Simulation summary

[r2SCAN+SOC] iridium triiodide [R-3, #148]: r2SCAN Eg w/ SOC = 1.42 eV [measured: IrI3 (C2/m): band gap = 1.49 eV (powder, 295 K, diffuse reflectance)]
[r2SCAN+SOC] Bi2ILaO8 [Cmmm, #65]: r2SCAN Eg w/ SOC = 1.38 eV
[r2SCAN+SOC] H6IrNaRa [F-43m, #216]: r2SCAN Eg w/ SOC = 3.27 eV
[r2SCAN+SOC] Li2AcReN4 [Pmn21]: r2SCAN Eg w/ SOC = 2.80 eV
[r2SCAN+SOC] elemental silicon [P21/m, #11]: r2SCAN Eg w/ SOC = 0.45 eV [measured: Si (diamond, Fd-3m): band gap = 1.17 eV]
[r2SCAN+SOC] B17H17S2 [P-1]: r2SCAN Eg w/ SOC = 3.26 eV
[r2SCAN+SOC] AcFrSe2 [R-3m, #166]: r2SCAN Eg w/ SOC = 2.60 eV
[r2SCAN+SOC] CuInSe4Y2 [Cmcm, #63]: r2SCAN Eg w/ SOC = 0.67 eV
[r2SCAN+SOC] CeN4Rb2U [P2/m, #10]: r2SCAN Eg w/ SOC = 1.04 eV
[r2SCAN+SOC] BaPt(CN)4·4H2O [C2/c, #15]: r2SCAN Eg w/ SOC = 1.27 eV
[r2SCAN+SOC] Br2GaNa [P4/mmm, #123]: r2SCAN Eg w/ SOC = 1.51 eV
[r2SCAN+SOC] AcO6RhSr3 [R-3c, #167]: r2SCAN Eg w/ SOC = 2.21 eV
[r2SCAN+SOC] FrMgSb [P4/nmm, #129]: r2SCAN Eg w/ SOC = 0.97 eV
[r2SCAN+SOC] rock-salt muriate of potash: r2SCAN Eg w/ SOC = 5.89 eV [measured: band gap = 8.4 eV (direct)]
[r2SCAN+SOC] Li3YSc2Se6 [C2/m]: r2SCAN Eg w/ SOC = 1.53 eV
[r2SCAN+SOC] CeCl6NaTl [P-31c, #163]: r2SCAN Eg w/ SOC = 0.88 eV
[r2SCAN+SOC] C3H7N5O6 [P-1]: r2SCAN Eg w/ SOC = 3.44 eV
[r2SCAN+SOC] Br2Cl2K6S [C2/m, #12]: r2SCAN Eg w/ SOC = 2.30 eV
[r2SCAN+SOC] Au3KS2 [P-3m1, #164]: r2SCAN Eg w/ SOC = 1.41 eV
[r2SCAN+SOC] strontium selenite [P1, #1]: r2SCAN Eg w/ SOC = 4.80 eV
[r2SCAN+SOC] Cu6S8TaV [P-4m2, #115]: r2SCAN Eg w/ SOC = 1.27 eV
[r2SCAN+SOC] F3LiPd [Immm, #71]: r2SCAN Eg w/ SOC = 0.17 eV
[r2SCAN+SOC] SrCl2·2H2O [C2/c, #15]: r2SCAN Eg w/ SOC = 5.96 eV